r2SCAN meta-GGA gives Sm3Pd3Bi4 (I-43d) a bulk modulus of 74 GPa.

r2SCAN meta-GGA predicts that vacancy-ordered double perovskite cesium hexachloroplatinate (Fm-3m) has an isotropic shear modulus μ (Hill approximation) of 7.23 GPa, a Hill-averaged Young's modulus of 18.25 GPa, a C11 of 20.33 GPa, a C12 of 9.03 GPa and a C44 of 8.52 GPa.

DFT (PBEsol) gives Nb<sub>2</sub>RuCu (I4/mmm) a bulk modulus of 218 GPa.

r²SCAN, on the structure from r²SCAN+D4, of the electrons alone gives BiSI (Pmmn) a refractive index from the r2SCAN meta-GGA of 2.927 and a birefringence Δn (r2SCAN) of 0.936.

phonons alone in PBEsol, at 300 K predicts that Zr<sub>6</sub>CuTe<sub>2</sub> (P-62m) has an electron MFP at 300 K of 6.2 nm.

DFT (PBE) predicts that CrCoB (Ima2) has a density ρ of 7.54 g/cc, an E<sub>coh</sub> per atom of 5.41 eV per atom and a DOS at E<sub>F</sub> of 0.94 per eV per atom.

r²SCAN+rVV10 predicts that Bi<sub>2</sub>Sc<sub>2</sub>Hf<sub>3</sub>S<sub>12</sub> (P1) has a formation enthalpy of -1.51 eV per atom.

r2SCAN meta-GGA gives MgZr<sub>2</sub>S<sub>3</sub> (P-3m1) a magnetic moment per atom of 0.00 μB/atom.

r2SCAN meta-GGA predicts that Li<sub>5</sub>Si<sub>3</sub>B<sub>5</sub>O<sub>16</sub> (P-4) has a density ρ of 2.80 g/cc, a ΔE vs. competing phases of 28 meV atom⁻¹ and an E<sub>coh</sub> per atom of 6.08 eV per atom.

r2SCAN meta-GGA gives Ca<sub>2</sub>SbO<sub>3</sub>(OH)<sub>3</sub> (Cm) a formation enthalpy of -2.01 eV per atom.

DFT (PBEsol) gives Ni<sub>3</sub>CdSnS<sub>2</sub> (R-3m) a calculated band gap of 0.00 eV.

Boltzmann equation in PET-MAD, on a structure that the potential relaxed and DFT didn't predicts that Na<sub>2</sub>HgHfO<sub>4</sub> (P2/c) (temperature: 300) has a wave-like tunneling fraction of κ<sub>L</sub> at 300 K from the Boltzmann transport equation with a machine learning potential of 10 %, a 4ph share of the total scattering rate of heat-carrying phonons at 300 K (phonon BTE with an ML potential) of 7 % and a phonon mean free path at 50% cumulative lattice thermal conductivity at 300 K (BTE, machine-learning potential) of 15.8 nm.

HSE06 hybrid DFT predicts that CdSb<sub>2</sub>S<sub>3</sub>Br<sub>2</sub> (C2/m) has a calculated band gap of 2.14 eV.

r2SCAN meta-GGA gives Li2SrTiO4 (I-42m) a calculated band gap of 5.23 eV.

PBEsol with the coupling to phonons predicts that RuZn3 (Pm-3m) has an electronic specific heat coefficient γ of 4.42 mJ/(mol K²).

r²SCAN+rVV10 gives CaAlSiH (P3m1) a density ρ of 2.32 g/cc, a ΔE vs. competing phases of 5 meV atom⁻¹ and an E<sub>coh</sub> per atom of 3.76 eV per atom.

r2SCAN meta-GGA predicts that SrZnSnSe<sub>4</sub> (I222) has a density ρ of 4.93 g/cc, a ΔE vs. competing phases of 26 meV atom⁻¹ and an E<sub>coh</sub> per atom of 3.46 eV per atom. In experiments on SrZnSnSe4 (orthorhombic), the density is 5.009 g/cm³ (X-ray density).

r²SCAN+rVV10 predicts that CsGaH<sub>3</sub> (C2/m) has a density ρ of 3.14 g/cc and an E<sub>coh</sub> per atom of 2.45 eV per atom.

r2SCAN meta-GGA gives Li2IrSi (F-43m) a formation enthalpy of -0.55 eV per atom.

r2SCAN meta-GGA gives Y<sub>2</sub>CI (P6<sub>3</sub>/mmc) a calculated band gap of 0.00 eV.

PBEsol with the coupling to phonons predicts that Li2PtGe (F-43m) has an electronic specific heat coefficient γ of 4.87 mJ/(mol K²).

DFT-LDA predicts that NaMgSb (P4/nmm) has a V/N of 25.7 Å³ per atom. When NaMgSb (P4/nmm) is measured, the volume is 27.57 Å³/atom (diffraction).

PBE0 gives hexagonal Li<sub>3</sub>P (+2% biaxial strain in the (0001) plane) a calculated band gap of 2.04 eV.

r2SCAN meta-GGA gives LiGaGe-type LiZnSb a static ε<sub>r</sub> of 26.1.

DFT (PBEsol) gives Ga3NP2 (I-4m2) (-0.75% biaxial strain in the (001) plane) (remark: doubtful) an average in-plane stress (σ<sub>xx</sub> + σ<sub>yy</sub>)/2 (tensile > 0) of -1.399 GPa.

DFT (PBEsol) predicts that Hf<sub>2</sub>ZrC<sub>2</sub>N (P-3m1) has a lowest q = 0 optical phonon frequency ν<sub>opt</sub> (minus sign if imaginary) of 103.0 1/cm, a basal-plane resistivity due to electron-phonon scattering at 300 K of 9.059 μΩ cm, a ρ<sub>c</sub> (phonon-limited, 300 K) of 15.53 μΩ cm, an EPC constant λ of 0.283 and an electronic mean free path at T = 300 K of 15.54 nm.

PET-MAD-S 1.6 (machine-learned potential) gives GaAl<sub>3</sub>As<sub>4</sub> (P-3m1) (-2.4% biaxial strain in the (11-20) plane) an elastic strain energy of 8.813 meV atom⁻¹ and an average in-plane stress (σ<sub>xx</sub> + σ<sub>yy</sub>)/2 (tensile > 0) of -3.326 GPa.

DFT (PBEsol) predicts that KBrF<sub>4</sub> (I4/mcm) has a C33 of 37.00 GPa, a C44 of 10.73 GPa, an isotropic Poisson ratio (VRH) of 0.324, a speed of sound (longitudinal, polycrystalline) of 3.325 km/s, a polycrystalline transverse sound velocity of 1.696 km/s and a Θ<sub>D</sub> (elastic) of 217.3 K.

derived from diffusion Monte Carlo on cohesion (with LDA's fixed nodes, against r²SCAN+rVV10) gives SrAlSiH (P3m1) a DMC lowering of the cohesive energy of 0.24 eV per atom.

DFT (PBE) predicts that ZrTi<sub>2</sub>N<sub>3</sub>I<sub>3</sub> (Pmmn) has a V/N of 24.9 Å³ per atom.

r²SCAN+rVV10 gives Mn<sub>5</sub>Se<sub>4</sub>S (R-3m) a V/N of 19.1 Å³ per atom.

r²SCAN+rVV10 gives Ag<sub>2</sub>B<sub>4</sub>O<sub>7</sub> (P-6) a calculated minimum direct energy gap of 3.08 eV.